PBE gives monoclinic La2ErO3(BO3) (space group #12) (remark: 4f levels left out) a calculated least direct gap of 3.70 eV. AM05 predicts that NbMoCSi (space group P3m1) has a volume of 12.9 Å³/atom. PBEsol gives Hf$_{3}$ScN$_{4}$ (space group Pm-3m) (remark: doubtful) a density of states within about 0.4 eV of the Fermi level of 0.255 states/eV per atom. r2SCAN gives Cs3V2Br7 (space group Cmmm) a density of 4.17 g/cm³, an energy above competing phases of 25 meV/atom and a cohesive energy of 3.42 eV/atom. PBEsol gives SrBiF6 (space group Cmme) a volume of 14.9 Å³/atom. HSE06 gives NOF$_{3}$ (space group Cc) a calculated band gap of 7.63 eV. GW (G0W0@PBE) gives BN (space group F-43m) (at a pressure of 6 GPa) a calculated smallest direct gap of 11.15 eV. In the lab, BN (hexagonal (layered), P63/mmc) shows a smallest direct gap of 6.42 eV (film, 300 K, photocurrent excitation spectroscopy). PBEsol gives B1 PbSe (at a pressure of 2 GPa) a longitudinal speed of sound in a polycrystal of 3.479 km/s, a transverse speed of sound in a polycrystal of 1.917 km/s and an elastic Debye temperature of 210.9 K. In experiments on PbSe (Fm-3m) at ambient pressure, the transverse speed of sound is 1750 m/s (300 K, ultrasonic pulse-echo). In experiments on PbSe (NaCl type, Fm-3m) at ambient pressure, the longitudinal speed of sound is 3220 m/s. In experiments on PbSe (cubic, Fm-3m) at ambient pressure, the Debye temperature is 138 K (single crystal). PBEsol gives InAl2NAs2 (space group I-4m2) an elastic constant C44 of 38.69 GPa, a Poisson's ratio (Hill average) of 0.319, a Vickers hardness (empirical estimate) of 5.328 GPa, a longitudinal speed of sound in a polycrystal of 5.224 km/s, a transverse speed of sound in a polycrystal of 2.696 km/s and an elastic Debye temperature of 337.0 K. r2SCAN+rVV10 predicts that LuSeCl (space group Pmmn) has a density of 5.94 g/cm³, an energy above competing phases of 7 meV/atom and a cohesive energy of 5.19 eV/atom. LDA gives GaAl3As4 (space group P-43m) a hole mass (harmonic mean over directions) of 0.198 m_e. PBEsol predicts that WTaCuAl5 (space group P4/mmm) has a lowest optical phonon at the zone centre (negative if imaginary) of 43.78 cm⁻¹, a resistivity from phonons at 300 K (in the basal plane) of 61.44 μΩ cm, a resistivity from phonons at 300 K (along c) of 83.32 μΩ cm, an electron-phonon coupling constant λ of 0.371 and an electrons' mean free path at 300 K of 4.441 nm. r2SCAN+rVV10 gives Cs$_{2}$NbVBr$_{6}$ (space group P-3m1) a density of 4.60 g/cm³ and a cohesive energy of 3.69 eV/atom. r2SCAN+rVV10 gives Cs$_{2}$CuFeO$_{4}$ (space group I-4) a formation energy of -1.43 eV/atom. HSEsol gives tetragonal AgGaS$_{2}$ a volume of 21.0 Å³/atom. In experiments on it, the volume is 21.15 Å³/atom (diffraction). PBEsol predicts that Mo$_{2}$AsSb (space group P-6m2) has a resistivity times mean free path, ρλ (mean over directions) of 12.32 10⁻¹⁶ Ω m², a resistivity times mean free path, ρλ (in the basal plane) of 13.16 10⁻¹⁶ Ω m², a resistivity times mean free path, ρλ (along c) of 10.93 10⁻¹⁶ Ω m², a Poisson's ratio (Hill average) of 0.272, a longitudinal speed of sound in a polycrystal of 5.744 km/s and a transverse speed of sound in a polycrystal of 3.215 km/s. r2SCAN predicts that LiMgAs (space group P4/nmm) has a density of 2.95 g/cm³, an energy above competing phases of 20 meV/atom and a cohesive energy of 2.93 eV/atom. r2SCAN predicts that CaVMoO6 (space group Cm) has a density of 4.07 g/cm³, an energy above competing phases of 90 meV/atom and a cohesive energy of 5.89 eV/atom. r2SCANh predicts that PbMgO3 (space group R-3) has a formation energy of -1.75 eV/atom. r2SCAN gives Nb2VAl (space group P42/mmc) a formation energy of -0.18 eV/atom. HSE06 predicts that CsTl$_{4}$Br$_{5}$ (space group P4/mmm) has a calculated band gap of 2.85 eV. r2SCAN gives NiGeTeO$_{6}$ (space group R3) a volume of 10.6 Å³/atom. DD-RSH-CAM with spin-orbit coupling gives defect chalcopyrite HgAl$_{2}$S$_{4}$ a calculated band gap of 3.77 eV. r2SCAN gives PtSbS (space group P2$_{1}$3) a share of sunlight that a flat surface absorbs of 53 %, a plasmonic quality −ε1/ε2 at 633 nm of 0.00 and a reflectance at 633 nm of 33 %. r2SCAN predicts that LaB$_{3}$O$_{6}$ (space group P2$_{1}$) has a density of 5.00 g/cm³, an energy above competing phases of 5 meV/atom and a cohesive energy of 6.93 eV/atom. In the lab, LaB3O6 (monoclinic, C2/c) shows a density of 4.18 g/cm³ (single crystal). r2SCAN predicts that Ba$_{5}$(O$_{2}$)$_{4}$(OH)$_{2}$ (space group C2) has a bulk modulus of 57 GPa. HSE06 gives chalcopyrite MgSiAs2 (space group I-42d) a calculated least direct gap of 1.80 eV. Experiment gives MgSiAs2 (I-42d) an optical gap of 1.83 eV (at an unstated temperature). PBEsol predicts that Y$_{3}$InN (space group Pm-3m) has a density of 6.09 g/cm³ and a states at Fermi level of 0.38 per eV per atom. VASP (HSE06 single points, Freysoldt) predicts that fourfold-coordinated F adjacent to Ge and Sr in ZrO$_{2}$ at Δμ(O) = −1 eV has a depth of the first electron of 1.14 eV and an optical depth of the first electron of 2.70 eV. HSEsol gives SrLuCuS$_{3}$ (space group Cmcm) a volume of 20.5 Å³/atom. Measurements on it find a volume of 21.15 Å³/atom (298 K, diffraction). PET-OMat-S (machine-learned potential) predicts that Ga$_{2}$PSb (space group R-3m) has a volume of 20.7 Å³/atom. r2SCAN gives Nb2BTe2 (space group P-3m1) (wavelength: 633, thickness: 10) a least plasma energy over polarisations of 2.16 eV, a reflectance at 633 nm of 48 %, a plasmonic quality −ε1/ε2 at 633 nm of 0.00, a lightness L* of 72, a redness a* of 5 and a yellowness b* of -4.